First-principles data

| formula | space group | system | lab value | theory | remark | result |
|---|---|---|---|---|---|---|
| Zn2SnGeN4(110) | I-4 | top layer ZnGeN2, then N, from the bulk band edges | - | HSE06 | - | surface ionization energy 6.7 eV |
| Sc6Pd5Sb | Cmmm | - | - | r2SCAN | - | volume 19 Å³/atom |
| HfCoP | Pnma | - | - | PBEsol | - | bulk modulus 225 GPa |
| antiferroelectric orthorhombic NaNbO3 | Pbcm | - | formation enthalpy = -1325 kJ/mol (rhombic, 298 K) | r2SCAN0 | - | formation energy -2.8 eV/atom |
| amorphous Co58P23Ti19 | - | - | - | r2SCAN | a learned potential made the glass | density 7.134 g/cm³; formation energy -0.410 eV/atom |
| NiPt3Si8 | Pm-3m | biaxial ε∥ = +2.4%, (110) plane | - | WC | - | density of states within about 0.4 eV of the Fermi level 0.353 states/eV per atom |
| Ga4SiO8 | C2/m | - | - | r2SCAN | - | Frohlich coupling (hole) 6.4; Frohlich coupling (electron) 1.4 |
| V7Cr(100) | I4/mmm | 4.2 Å thick | - | r2SCAN+rVV10 | - | surface energy 3.0 J/m2 |
| Mg2TiZn6 | P6/mmm | - | - | r2SCAN | - | magnetisation 0.11 T; spin polarisation at Fermi level -18 % |
| Ta3W2Pd | P4/mmm | - | - | r2SCAN | - | states at the Fermi level per eV per atom of its element (Ta 5d) 0.84; states at the Fermi level per eV per atom of its element (W 5d) 0.63; states at the Fermi level per eV per atom of its element (Pd 4d) 0.48 |
| C10H6O6 | C2/c | 4.5 GPa | - | r2SCAN+D3(BJ) | without LO-TO splitting | highest zone-center phonon 3355 cm-1 |
| SrPd6SiAs3 | P-6m2 | - | - | r2SCAN | - | colour CIELAB (L*) 77; colour CIELAB (a*) 1; colour CIELAB (b*) 6; colour CIELAB (C*) 6 |
| Li3CeSc2Te6 | C2/m | - | - | r2SCAN+rVV10 | - | volume 27 Å³/atom |
| LiTbCu2P2 | P-3m1 | - | - | r2SCAN | - | states at the Fermi level 0.056 per eV per atom |
| InAs (110) (F-43m)/CdSe (110) (F-43m) heterojunction | - | - | - | HSE06 | - | valence offset (film less substrate) 0.85 eV |
| Fm-3m RbCl(100) on I41/amd HfSiO4(110) | - | - | - | r2SCAN+rVV10 with HSE06 band edges | - | valence offset (film less substrate) 0.81 eV; conduction offset (film less substrate) -0.18 eV |
| Hf4GaGe | I422 | - | - | PBEsol+SOC | - | electron phonon coupling lambda 0.34; three lowest branches share of lambda 23 %; superconducting temperature 0.00 K; superconducting temperature anisotropic 0.00 K; Sommerfeld coefficient with phonon enhancement 13 mJ/(K² mol of formula units); states of both spins at Fermi level 0.67 per eV per atom |
| Ga(NH3)3F3 | P21/c | - | - | r2SCAN+SOC | - | valence spin splitting 0.00 meV; valence spin splitting coefficient α 0.00 eV Å; conduction spin splitting 0.00 meV; conduction spin splitting coefficient α 0.00 eV Å |
| MoMn3N | Pm-3m | - | - | r2SCAN | - | reflectance (450 nm) 52 %; reflectance (550 nm) 57 %; reflectance (633 nm) 57 %; reflectance (650 nm) 58 % |
| VSi2 (11−21)–Na (110) interface | - | - | - | r2SCAN+rVV10 | - | work of separation 1.22 J/m²; work of adhesion (at most twice the metal's surface energy) 0.53 J/m²; contact angle 0 degrees; spacing 2.38 Å |
| Ti4In3 | P6/mmm | - | - | r2SCAN | - | unscreened plasma energy of free electrons 3.38 eV; least unscreened plasma energy over polarisations 2.72 eV; lowest plasmon 14.50 eV; sunlight absorbed by an opaque piece 43 %; daylight through a 10 nm film 25 %; width of hyperbolic range 0.00 eV |
| ZrCr6P4 | P-6m2 | - | - | r2SCAN | - | density of states within about 0.4 eV of the Fermi level 0.981 states/eV per atom |
| Mg2CdZnTe4 | I-42m | - | - | HSE06 | - | volume 33 Å³/atom |
| NbVO4 | I41md | - | - | r2SCAN+U | - | Curie temperature 67 K; mean field temperature 118 K; Curie Weiss temperature 118 K; magnon bandwidth 63 meV; spin wave stiffness 25 meV Å²; exchange stiffness 0.30 pJ/m |
| GdTl3 | Pm-3m | - | - | PBEsol | - | current weighted mean free path at 300 K 7.8 nm; size of the currents spin polarisation 0.0 % |
| Pd6AuSb | P4/mmm | - | - | r2SCAN | - | formation energy -0.3 eV/atom |
| Y2Pd4Al5 | Fmmm | - | - | r2SCAN | - | colour CIELAB (L*) 78; colour CIELAB (a*) 1; colour CIELAB (b*) 13; colour CIELAB (C*) 13 |
| Rb2CP2 | C2/m | - | - | PBEsol | without LO-TO splitting | highest zone-center phonon 1284 cm-1 |
| TiCuAl | Immm | - | - | r2SCAN | - | formation energy -0.3 eV/atom |
| melilite-type Ca2ZnSi2O7(100) | - | top layer O, then Ca, from the bulk band edges | - | HSE06 | - | surface ionization energy 8.3 eV |
| CrGeSe3 | P21/m | - | - | r2SCAN+rVV10 | - | elastic constant (C46) -3.8 GPa |
| Sb2TeSe2 | C2/m | - | Sb2TeSe2 (R3m): volume = 28.79 Å³/atom (diffraction) | BEEF-vdW | - | volume 32 Å³/atom |